DFT results

Calculations on Ta2CSe2 [P-3m1] with r2SCAN+rVV10 yield a real part of the dielectric constant at a wavelength of 633 nm of 6.1 and an imaginary relative permittivity (2nk) at 633 nm of 8.0.
With HSE06, we obtain for an Al_{Ge} center (next to 1 Ga and 2 Ge) in Ca3Ga2Ge4 [C2/m] (1 in 12) a substitution energy E_sub of 0.37 eV.
With r2SCAN with HSE06 band edges, we obtain for an O_{i} center in Cd2(SO4)(OH)2 [C2/c] a number of singly occupied orbitals in the +1 charge state of 1, a number of singly occupied orbitals in the 0 charge state of 0.00 and a number of singly occupied orbitals in the -2 charge state of 0.00.
With SevenNet-0 (machine-learned potential), we obtain for ordered MnNi2Si0.5Ge0.5 [P4/mmm] a mean atomic volume of 11.7 Å3/atom.
Calculations on MnO2 [P4_2/m] with r2SCAN+U yield a K0 of 96 GPa. As measured, MnO2 (phase not stated) has a bulk modulus of 340 GPa (polycrystal, adiabatic, Birch-Murnaghan fit, initial density 4.31 g/cm3, shock-wave Hugoniot).
Calculations on monoclinic V2O3 with r2SCAN+U (remark: not an altermagnet) yield a degree of spin polarisation of a current flowing in the best direction of 0.00 %, a maximum altermagnetic splitting ΔE_max of 0.00 eV and an average altermagnetic spin splitting of 0.000 eV.
With HSE06+D3, we obtain for dimorphite (As4S3) [Pnma] (-1% biaxial strain in the (001) plane) (remark: doubtful: the cell may not be fully relaxed) a calculated lowest direct band-gap energy E_dir of 2.938 eV, a strain energy of 0.268 meV/atom and a direction-averaged in-plane stress σip (positive for tension) of -0.074 GPa.
Calculations on LaFe3Al9 [C2/m] with r²SCAN yield a Drude plasma energy ħΩ_p of 3.26 eV, a vF,rms of 4.29 ×10⁵ m/s, a resistivity–mean free path product (ρλ) of 21.8 ×10⁻¹⁶ Ω m², an ωp,min of 2.92 eV, a maximum Drude plasma frequency of 3.85 eV and an electrical resistivity times electron mean free path (ρ·λ) for transport along the best axis of 15.0 ×10⁻¹⁶ Ω m².
With r2SCAN+rVV10, we obtain for Cs3La2NpSe6 [C2/m] an energy above hull (E_hull) of 1 meV/atom, a cohesive energy (E_coh) of 4.66 eV atom⁻¹, a ρ_calc of 5.46 g cm⁻³ and a SOC-corrected formation energy of -1.980 eV atom⁻¹.
With r²SCAN, we obtain for ScHf4N5 [I4/m] an ε2 at 0.5 eV excluding the intraband (Drude) term of 74, an ε2 at 0.75 eV excluding the intraband (Drude) term of 14, an ε2 at 1 eV excluding the intraband (Drude) term of 5.0, an ε2 at 1.25 eV excluding the intraband (Drude) term of 2.3, an ε2 at 1.5 eV excluding the intraband (Drude) term of 1.3 and an ε2 at 2 eV excluding the intraband (Drude) term of 0.55.
Calculations on aragonite-type LaBO3 with r²SCAN yield a mean atomic volume of 12.4 Å3/atom. Measurements on LaBO3 (Pnma) find a volume of 12.39 Å³/atom (296 K, diffraction).
Calculations on Rb2CoPd2S4 [Fmmm] with r2SCAN+rVV10 yield a Néel point of 9.2 K, a mean-field ordering temperature of 14 K, a Weiss constant θ of -12 K, a magnon band width of 7.4 meV, a maximum magnon velocity of 5.1 km/s and a smallest spin wave velocity of 2.2 km/s.
Calculations on Rb3LiSc2Cl9 [P-3m1] with r2SCAN+rVV10 yield a Drude plasma energy ħΩ_p of 0.71 eV, a vF,rms of 1.32 ×10⁵ m/s, a resistivity–mean free path product (ρλ) of 138 ×10⁻¹⁶ Ω m², an ωp,min of 0.42 eV, a maximum Drude plasma frequency of 0.81 eV and an electrical resistivity times electron mean free path (ρ·λ) for transport along the best axis of 107 ×10⁻¹⁶ Ω m².
Calculations on electrons in TaVO5 [P21/c] with HSE06 yield a maximum PF/τ at 300 K of 5.3 ×10¹⁰ W/(m K² s), a maximum PF/τ at 600 K of 12 ×10¹⁰ W/(m K² s) and a maximum PF/τ at 900 K of 17 ×10¹⁰ W/(m K² s).
With r²SCAN, we obtain for Sr2Ca5Sn3N2 [Cmmm] a volume-normalized absorption cross section of a small nanosphere in water (400–700 nm) of 13 μm²/μm³ and a volume-normalized absorption cross section of a small nanosphere in water (700–1350 nm) of 4.6 μm²/μm³.
With r²SCAN, we obtain for Co5NiPt4 [Pmmm] a Vzz at the Ni nucleus of 2.43 ×10²¹ V/m², a Ni quadrupolar coupling constant CQ (absolute value) of 9.50 MHz and a highest-frequency Ni NQR line of 4.75 MHz.